Simulation summary

Compound & Symmetry & Method & Volume per atom [A^3/atom] & experiment \\
\hline
RbGdTe2 & R-3m & PET-OMat-S (machine-learned potential) & 39 & - \\
Sr2Ta2O7 & Cmc21 & r²SCAN & 14 & volume 13.84 Å³/atom (diffraction) \\